DFT results

r²SCAN+U predicts that PtNiSr₃O₆ [R-3c] has a B/G of 1.90, a longitudinal sound velocity of 5.49 km/s, a transverse elastic wave velocity v_t of 3.05 km/s, a Debye-averaged speed of sound of 3.40 km/s, a Debye temperature θ_D of 425 K and an amorphous limit of the lattice thermal conductivity of 1.1 W/m-K. r2SCAN meta-GGA predicts that RhHoSr₃O₆ [R-3c] (T = 600 K) has a median free path of the heat carriers of 13 nm, a median group speed of heat-conducting phonon modes of 2.9 km/s and a median τ of heat-carrying phonons of 3.8 ps. Measurements on VLaO4 (P21/c) find a band gap of 3.5 eV (monoclinic monazite, powder). HSE06 hybrid DFT gives monoclinic VLaO₄ a theoretical energy gap of 5.15 eV. r²SCAN+rVV10 predicts that Sn₂SrI₆ [C2/m] has an elastic modulus c44 of 6.7 GPa, an elastic modulus c55 of 6.6 GPa, an elastic modulus c66 of 6.9 GPa, an elastic modulus c15 of 1.9 GPa, an elastic modulus c25 of 0.6 GPa and an elastic modulus c35 of 2.3 GPa. r²SCAN+U gives SnGeVO₆ [P4₂nm] (T = 600 K) a phononic part of the thermal conductivity for heat flow along the crystallographic a axis of 7.0 W/m-K, a phonon thermal conductivity along b of 7.0 W/m-K and a κ_L,c of 8.5 W/m-K. r2SCAN meta-GGA gives PdLaCa [P2₁/c] an Im ε_inter at ħω = 0.5 eV of 54, an Im ε_inter at ħω = 0.75 eV of 39, an Im ε_inter at ħω = 1 eV of 28, an Im ε_inter at ħω = 1.25 eV of 24, an Im ε_inter at ħω = 1.5 eV of 20 and an Im ε_inter at ħω = 2 eV of 12. DFT (PBEsol) predicts that MnK₂H₅ [P4/mmm] (remark: not the ground state) has a crystal density of 1.881 g/cm³, a mean NN distance of 1.953 angstrom, a unit cell dimension a of 5.848 angstrom, a cell length c of 3.567 angstrom and a mean Mn-site bond distance (CN = 6) of 1.704 angstrom. r2SCAN meta-GGA gives hardystonite (ZnCa₂Si₂O₇) an EFG V_zz (Ca) of -2.84 ×10²¹ V/m², a Ca-site field-gradient asymmetry parameter of 0.43, an absolute value of eQV_zz/h at the calcium nucleus of 2.80 MHz, a frequency of the uppermost Ca NQR line of 0.589 MHz, an EFG V_zz (Zn) of 1.33 ×10²¹ V/m² and a Zn-site field-gradient asymmetry parameter of 0.00.